r2SCAN+rVV10 gives amorphous In<sub>0.62</sub>Al<sub>0.16</sub>Ga<sub>0.15</sub>Sn<sub>0.07</sub>O<sub>x</sub> (remark: a learned potential made the glass) a site-averaged Al Born charge of 2.83 e, a site-averaged Ga Born charge of 2.93 e, a site-averaged In Born charge of 3.25 e, a site-averaged O Born charge of -2.07 e and a site-averaged Sn Born charge of 3.99 e.
DFT (r2SCAN) predicts that Sr6Ir2In (Immm) has a density of states at the Fermi energy including spin-orbit interaction of 0.51 per eV per atom.
DFT (r2SCAN) gives P at infinite dilution in η2-CuAl (remark: it replaces Al; with a chemical potential of -0.26 eV for the replaced atom) a ΔH<sub>sol</sub> (elemental solute reference) of 0.88 eV.
r2SCAN+rVV10 predicts that Cs3Ga2BTe2S4 (C2/c) has a volumetric mass density of 3.97 g/cm^3, an energy above the convex hull of competing phases of 73 meV/atom and a cohesive energy of 3.68 eV/atom.
r2SCAN+rVV10 predicts that CsBi5S8 (C2/m) has a C<sub>46</sub> of 7.6 GPa.
r2SCAN+rVV10 with HSE06 band edges predicts that Cu<sub>2</sub>O(110) [Pn-3m] on top of CdZnTe<sub>2</sub>(001) [P-4m2] [zincblende (100)] has a hole barrier from Cu<sub>2</sub>O into CdZnTe<sub>2</sub> of -0.02 eV and an electron barrier from CdZnTe<sub>2</sub> into Cu<sub>2</sub>O of 0.40 eV.
HSE06 + spin-orbit coupling predicts that holes in the valence band of BiNbO<sub>4</sub> (bismuth niobate) (I4<sub>1</sub>/a) has a thermoelectric power (TEP) at 900 K with doping of 1e+18 per cubic centimetre of 777 μV/K, a thermoelectric power (TEP) at 900 K with doping of 1e+19 per cubic centimetre of 578 μV/K, a thermoelectric power (TEP) at 900 K with doping of 1e+20 per cubic centimetre of 380 μV/K and a thermoelectric power (TEP) at 900 K with doping of 1e+21 per cubic centimetre of 186 μV/K.
DFT (r2SCAN) gives ordered Mg<sub>0.5</sub>Zn<sub>0.5</sub>Pd (P4/mmm) an unscreened Drude plasma energy of 6.33 eV, a lowest unscreened intraband plasma energy over electric-field directions of 5.49 eV, a plasmonic figure of merit −ε′/ε″ at 633 nm of 0.73, an absorptance averaged over the solar spectrum in the opaque limit of 30 %, a visible transmittance T<sub>vis</sub> at a film thickness of 10 nm of 36 % and a hyperbolic bandwidth of 0.00 eV.
DFT (r2SCAN) gives TaIrGa (P-6m2) (remark: metallic, and in good metals electrons carry most of the heat) a Pugh's ductility index (B/G) of 2.20, a longitudinal wave velocity of 4.96 km/s, a shear sound velocity of 2.64 km/s, a v<sub>m</sub> of 2.95 km/s, a θ<sub>Debye</sub> of 353 K and a minimum lattice thermal conductivity of 0.92 W m⁻¹ K⁻¹.
DFT (r2SCAN) gives Cu<sub>7</sub>Ag (Cmmm) an average interband ε₂ between 800 and 2500 nm of 3.9.
DFT (r2SCAN) gives the (10-1) surface plane of Ca<sub>13</sub>Al<sub>14</sub> (C2/m) a surface energy σ of 0.75 J/m^2.
DFT (r2SCAN) gives CaNi5Ga2 (Immm) a mean atoms-in-molecules (AIM) charge on Ca of 1.38 e, a mean atoms-in-molecules (AIM) charge on Ni of -0.30 e and a mean atoms-in-molecules (AIM) charge on Ga of 0.06 e.
r2SCAN shifted to the HSE06 gap predicts that KNpO3 (Pnma) has a refractive index extrapolated to infinite wavelength of 2.12, an ε<sub>∞</sub> of 4.50, a refractive index at a wavelength of 589 nm of 2.26, a Δn (long-wavelength limit) of 0.050, a Δn at 589 nm of 0.078 and a photon energy hν at the 1 per micron onset of direct absorption of 2.76 eV.
PBE0 gives F on O's site next to Sc on Mg's site in MgO (Fm-3m) an E(+2/+1) - E<sub>VBM</sub> of 5.91 eV and an E(+1/0) - E<sub>VBM</sub> of 6.77 eV.
r2SCAN and r2SCAN+rVV10 gives ordered SnSe<sub>0.25</sub>S<sub>0.75</sub> (Pm) a largest linear electro-optic coefficient of 3.48 pm/V, a maximum electro-optic figure of merit n³r of 165 pm/V and a largest n³r divided by the dielectric constant along the field of 5.80 pm/V.
SevenNet-0 (machine-learned potential) predicts that Si<sub>6</sub>CSn<sub>2</sub>Ge<sub>3</sub> (C2) (ε<sub>biax</sub> = -0.8% in the (001) plane) has a min. optical phonon freq. at Γ (imag. as negative) of 67.19 cm^-1.
DFT (r2SCAN) gives IrSiSe (P2<sub>1</sub>/c) (absolute temperature 600 K) a median free path ℓ of the phonons that carry heat of 77 nm, a thermal-conductivity-weighted median phonon group velocity of 2.8 km/s and a median lifetime of heat-carrying phonons of 26 ps.
DFT (PBEsol) predicts that cubic antiperovskite Ba<sub>3</sub>SnO has a min. optical phonon freq. at Γ (imag. as negative) of 41.54 cm^-1.
r2SCAN+U gives CoTi3V2(PO4)6 (P1) a Pugh's ductility index (B/G) of 2.12, a longitudinal wave velocity of 8.16 km/s, a shear sound velocity of 4.39 km/s, a v<sub>m</sub> of 4.91 km/s, a θ<sub>Debye</sub> of 635 K and a minimum lattice thermal conductivity of 1.8 W m⁻¹ K⁻¹.
hybrid DFT (HSE06) gives KLu<sub>2</sub>NbO<sub>6</sub> (R3) (remark: doubtful) a m<sub>h</sub>* (harmonic average over directions) of 2.743 m_e.
r2SCAN with HSE06 band edges gives Na on Sr's site in α-SrCN2 (Pnma) (remark: further charges may be stable) a number of unpaired electrons per defect of charge 0 of 1 and a number of unpaired electrons per defect of charge -1 of 0.00.
DFT (r2SCAN) gives PrNbO4 (C2/c) (at 600 K) a lattice thermal conductivity of 2.0 W m⁻¹ K⁻¹, an isotopically pure lattice thermal conductivity of 2.0 W m⁻¹ K⁻¹, a κ<sub>ph</sub> with boundary scattering for 100 nm grains of 1.8 W m⁻¹ K⁻¹, a phonon thermal diffusivity D<sub>ph</sub> of 0.72 mm²/s, a C<sub>V</sub> of 2.80 MJ/(m³ K) and a heat-capacity-weighted anharmonic phonon linewidth as a percentage of frequency of 6.3.
DFT-LDA gives BAs (boron arsenide) (P6<sub>3</sub>/mmc) a theoretical band gap of 0.00 eV. When BAs (cubic (zinc blende), F-43m) is measured, the band gap is 1.82 eV (single crystal, 300 K, UV-visible absorption).
DFT (r2SCAN) gives Ba<sub>2</sub>Au<sub>3</sub>InGa<sub>4</sub> (P-4m2) a ρλ along the worst axis of 34.4 ×10⁻¹⁶ Ω m².